Calculations on In₅IrY₃ (space group P6̄2m, #189) with r²SCAN yield a colour parameter L* of 75, an a* value of 4, a b* (CIELAB color) of -2 and a CIE 1976 a,b chroma of 5. Calculations on Hg₂K (space group Imma, #74) with r²SCAN yield a bandwidth of hyperbolic dispersion of 0.01 eV and a mean imaginary part of the interband dielectric function from 800 to 2500 nm of 9.7. With r2SCAN+U, we obtain for MoLa₃O₇ (space group Pmn2₁, #31) (remark: has imaginary modes) a frequency of the most unstable phonon mode of -437 cm^-1 and a maximum phonon frequency of 734 cm^-1. With PET-OMAD-S (machine-learned potential), we obtain for silica (SiO₂) (space group Ama2, #40) a V/N of 15 Å³ per atom. When SiO2 (P3121) is measured, the volume is 12.58 Å³/atom (diffraction). With r2SCAN+rVV10, we obtain for AcLi₂CsSb₂ (space group P3̄m1, #164) a magnitude of e²qQ/h at the Sb site of 25.5 MHz and a max. NQR freq. (Sb) of 7.66 MHz. Calculations on sodium stannate trihydrate (Na₂Sn(OH)₆) (space group R3̄, #148) with r2SCAN+rVV10 yield an E_f of -1.5 eV/atom. Calculations on Sr8Cr3N8 (space group C2/m) with r²SCAN yield a stiffness coefficient c44 of 33.8 GPa, a stiffness coefficient c55 of 31.2 GPa, a stiffness coefficient c66 of 34.1 GPa, a stiffness coefficient c15 of 7.3 GPa, a stiffness coefficient c25 of -1.2 GPa and a stiffness coefficient c35 of 5.7 GPa. With r2SCAN+rVV10, we obtain for IrLa₂Cl (space group R3̄m, #166) an unscreened Drude plasma energy of 2.44 eV, an unscreened plasma energy (minimum over polarisation directions) of 0.96 eV, an energy of the lowest plasmon mode of 11.34 eV, a total solar absorptance of an opaque surface of 60 %, a visible light transmittance of a 10 nm film of 66 % and a bandwidth of hyperbolic dispersion of 0.00 eV. With LDA, we obtain for a (010) film of AgIn5 (about 13 Å thick, with Cd for the outermost In) a calculated energy band gap of 0.0 eV. Calculations on C₂₁H₁₅BrOS (space group P1̄, #2) with r2SCAN+rVV10 yield a closest C–H contact distance of 1.08 Å, a closest C–O contact distance of 1.36 Å, a shortest C–C bond length of 1.38 Å, a closest C–S contact distance of 1.74 Å and a closest C–Br contact distance of 1.90 Å. Calculations on SnS2 (space group P-3m1) with HSE06 yield a calculated single-layer band gap of 2.46 eV. With HSE06 + SOC, we obtain for electrons in AlCd₂AgO₄ (space group I4̄2m, #121) a S (900 K, doping 1e+18 cm⁻³) of -475 uV/K, a S (900 K, doping 1e+19 cm⁻³) of -281 uV/K and a S (900 K, doping 1e+20 cm⁻³) of -114 uV/K. Calculations on zirconium carbosulfide MAX phase (compare: mixture) with LDA against the same mixture relaxed again yield a LDA energy relative to the mixture of competing phases of -62 meV atom⁻¹. Calculations on dysprosium stannate (Dy₂Sn₂O₇) (space group Fd3̄m, #227) with HSE06 yield a V/N of 13 Å³ per atom. Calculations on Co₂CuF₆ (space group P4₂/mnm, #136) with r2SCAN+U yield an E_f of -2.2 eV/atom. Calculations on SnIn₄MgSe₈ (space group R3m, #160) with r2SCAN+rVV10 yield a root-mean-square displacement of Mg along one axis at 0 K of 0.061 Å, a root-mean-square displacement of In along one axis at 0 K of 0.045 Å, a root-mean-square displacement of Sn along one axis at 0 K of 0.046 Å and a root-mean-square displacement of Se along one axis at 0 K of 0.047 Å.